Computed values

When CsCl-type LaAg (space group Pm-3m, #221) is calculated with PET-OMat, Reuss's bound at 300 K, on a structure that the potential relaxed and DFT didn't, the B_0 is 47 GPa. Experimentally, LaAg (Pm-3m) has a bulk modulus of 48.9 GPa (270 K, from measured elastic constants).